crystal	symmetry	method	volume [Å³ per atom]	measured
Pd	Fm-3m	GFN1-xTB (tight binding)	16	volume = 14.75 Å³/atom (diffraction)
Ba<sub>3</sub>Fe<sub>2</sub>RhO<sub>9</sub>	P6<sub>3</sub>mc	r2SCANh	13	-
AgMoF<sub>8</sub>	I-4m2	r2SCAN+U	14	-
LiIrAl<sub>2</sub>	Fm-3m	PBE	14	volume = 13.54 Å³/atom (diffraction)